Calculated properties

At the DFT-r2SCAN level, orthorhombic CePdSn (space group Pnma) (remark: metallic, and in good metals electrons carry most of the heat) shows a Pugh's ductility index (B/G) of 2.53, a longitudinal sound velocity of 3.84 km/s, a vt of 1.96 km/s, an average speed of sound of 2.19 km/s, a T_Debye of 227 K and a minimum phonon thermal conductivity of 0.52 W/(m·K).
According to r²SCAN+rVV10, Ca4SiBr4 (space group C2/m) has a formation energy relative to the convex hull of 0.0 meV atom⁻¹, an E_coh per atom of 3.91 eV atom⁻¹ and a density ρ of 3.12 g/cm3.
According to DFT-r2SCAN, orthorhombic MgNiSn2 (space group Cmcm) has a bandwidth of hyperbolic dispersion of 0.00 eV and a mean ε2 over 800–2500 nm (interband only, no Drude term) of 47.
At the DFT-r2SCAN level, orthorhombic Rb2PdOSe (space group Imm2) (remark: doubtful: differences from other cells or methods may come from unequal k-meshes, smearings or other settings) shows an εs of 9.0.
According to DFT-HSE06, Ru on Si's site in amorphous Si2N2O (mean over sites) (remark: this method missed its lab check in oxides; a learned potential made the glass) has an unrelaxed charge transition level from E_VBM, +2 → +1 in the +2 geometry of 0.24 eV, a vertical defect level below Ec, charge state +2 to +1 of 4.57 eV, an unrelaxed charge transition level from E_VBM, +1 → 0 in the +1 geometry of 1.68 eV, a vertical defect level below Ec, charge state +1 to 0 of 3.00 eV, an unrelaxed charge transition level from E_VBM, 0 → +1 in the 0 geometry of 0.33 eV and a vertical defect level below Ec, charge state 0 to +1 of 4.46 eV.
Experiment gives LaNbO4 (monoclinic fergusonite, C2/c) a band gap of 4.35 eV (powder, UV-vis diffuse reflectance). At the evGW0@r²SCAN level, orthorhombic lanthanum niobate (space group Cmc2_1) shows a theoretical band gap of 4.80 eV.
At the OFR2 level, Sr2NiI (space group P21/m) shows a theoretical band gap of 0.00 eV.
At the vdW-DF3-opt1 level, cubic MgZnK2F6 (space group Fm-3m) shows a frequency of the lowest Γ-point optical mode (negative values denote imaginary frequencies) of 61.67 cm⁻¹.
At the DFT-r2SCAN level, cubic Mg2Pd (space group Fd-3m) shows a Pd 4d projected DOS at the Fermi level (states/eV per Pd atom) of 0.13.
At the DFT-HSE06 level, a slab cut parallel to the (100) plane of FeIr2Rh (film thickness ca. 8 Å, Miller indices {110} in the underlying tetragonal lattice, Co substitution at the outermost Fe positions) shows a net magnetic moment μ of 0.99 μB per atom.
At the r²SCAN with HSE06 band edges level, a Si dopant on a Ga site (Si_Ga) in rhombohedral HgGa4P4Se (space group R3m) (3a position (0, 0, 0.8), optimal growth conditions for forming this defect) shows a formation energy (EF = Eg/2) of 0.50 eV.
At the DFT-r2SCAN level, hexagonal TiTaNb4N6 (space group P-6m2) shows a density ρ of 9.058 g/cm3, an average distance from each atom to its closest neighbor of 2.187 Å, an a of 2.961 Å, a unit cell dimension c of 16.53 Å and a mean Ti-site bond distance (CN = 6) of 2.156 Å.
At the DFT-PBE level, α-KHF2 (space group I4/mcm) shows a theoretical lowest direct bandgap of 6.94 eV.
At the r²SCAN+rVV10 level, amorphous (SiO2)0.865(Na2O)0.081(ZnO)0.054 (remark: a learned potential made the glass; this method failed its lab check; its conductivities tend to be low) shows a thermal conductivity at 100 K from Allen-Feldman theory of 0.454 W/(m·K), a thermal conductivity at 150 K from Allen-Feldman theory of 0.618 W/(m·K), a thermal conductivity at 200 K from Allen-Feldman theory of 0.731 W/(m·K), a thermal conductivity at 250 K from Allen-Feldman theory of 0.812 W/(m·K), a thermal conductivity at 400 K from Allen-Feldman theory of 0.958 W/(m·K) and a thermal conductivity at 500 K from Allen-Feldman theory of 1.01 W/(m·K).
According to DFT-PBEsol, a neutral Al-on-Au antisite (next to 4 Al and 8 Pd) in Pd4Au3Al (space group I4/mmm) (32-atom cell) has an electronic density of states near the Fermi level (within about 0.4 eV) of 0.299 states/eV per atom.
At the DFT-r2SCAN level, tetragonal GdInO2 (space group P4/nmm) shows a V/N of 17.5 Å³/atom.
According to DFT-r2SCAN, YPdSn (space group P-62m) has a worst-axis ρ0λ of 25.3 ×10⁻¹⁶ Ω m².
According to r²SCAN+rVV10, Cs2(C6HO4Cl2)2(C6H2O4Cl2)·6H2O (space group P-1) has an energy separation between the two highest valence bands of 0.05 eV.
At the DFT-HSE06 level, tetragonal BaCu2GaS4 (space group I-42m) shows a theoretical band gap of 0.00 eV.
At the DFT-r2SCAN level, tetragonal Sr4CaAu5 (space group P4/mmm) shows a bandwidth of hyperbolic dispersion of 0.00 eV and a mean ε2 over 800–2500 nm (interband only, no Drude term) of 5.2.
According to DFT-HSE06, trigonal SnGe2 (space group P-3m1) (remark: doubtful: it includes the strain energy of another functional's geometry) has a formation enthalpy of 0.05 eV atom⁻¹.
Experimentally, BaMgSi (anti-PbFCl type, P4/nmm) has a density of 3.81 g/cm³ (directly measured density). At the DFT-r2SCAN level, orthorhombic BaMgSi (space group Pnma) shows a formation energy relative to the convex hull of 53 meV atom⁻¹, an E_coh per atom of 3.23 eV atom⁻¹ and a density ρ of 3.76 g/cm3.
At the DFT-HSE06 level, monoclinic Rb3BAs2 (space group C2/c) shows a theoretical minimum direct energy gap of 2.368 eV.
At the optB88-vdW level, hexagonal molybdenum phosphide (space group P-6m2) (under biaxial strain of +1% in the (0001) plane) shows an electronic density of states near the Fermi level (within about 0.2 eV) of 0.449 states/eV per atom, a mean magnitude of the group velocity on the Fermi surface of 5.522 10⁵ m/s, a directionally averaged bare plasma frequency of 5.182 eV, an in-plane Drude plasma frequency of 4.924 eV, a ħω_p,c of 5.661 eV and a ⟨ρλ⟩ (orientational average) of 11.45 10⁻¹⁶ Ω m².
At the r²SCAN+rVV10 level, orthorhombic Rb5SiAs3 (space group Pnma) shows a shear modulus G of 9.9 GPa, a tensile modulus of 25.5 GPa, a Poisson's ratio of 0.28, a density ρ of 3.71 g/cm3, a B of 19.1 GPa and an AU of 0.20.
According to DFT-PBEsol, the (100) surface of LaRhGa (space group P4/nmm) (6.4 Å film) has an E_surf of 1.11 J m⁻².
According to r²SCAN+rVV10, tetragonal MnInAlSe4 (space group I-4) has an electric field gradient (EFG) Vzz at manganese nuclei of -0.142 ×10²¹ V/m², a Mn-site field-gradient asymmetry parameter of 0.04, a modulus of the manganese nuclear quadrupole coupling e²Qq/h of 1.14 MHz, a highest ν_NQR(Mn) of 0.341 MHz, an electric field gradient (EFG) Vzz at indium nuclei of -0.50 ×10²¹ V/m² and an In-site field-gradient asymmetry parameter of 0.06.
At the r²SCAN+rVV10 level, monoclinic La2ZnZrO6 (space group P2_1/c) shows a formation enthalpy of -3.37 eV atom⁻¹.
At the DFT-r2SCAN level, NbCoSi (space group Pnma) shows an electric field gradient (EFG) Vzz at niobium nuclei of -5.31 ×10²¹ V/m², a Nb-site field-gradient asymmetry parameter of 0.42, a modulus of the niobium nuclear quadrupole coupling e²Qq/h of 41.1 MHz, a highest ν_NQR(Nb) of 6.75 MHz, an electric field gradient (EFG) Vzz at cobalt nuclei of 2.31 ×10²¹ V/m² and a Co-site field-gradient asymmetry parameter of 0.07.
At the DFT-HSE06 level, triclinic PbCu2MnCl8 (space group P-1) shows a maximum magnitude of the atomic-sphere moment μ(Mn) of 4.15 μB and a maximum magnitude of the atomic-sphere moment μ(Cu) of 0.56 μB.
According to DFT-r2SCAN, Nb6GaC4 (space group P63/mmc) has a V/N of 13.2 Å³/atom.
At the r²SCAN+rVV10 with HSE06 band edges level, Sb on Sn's site in Ag2HgSnTe3S (space group Cm) shows a (+/0) donor level above the valence band of 0.35 eV and a donor ionization energy (+/0) of 0.20 eV.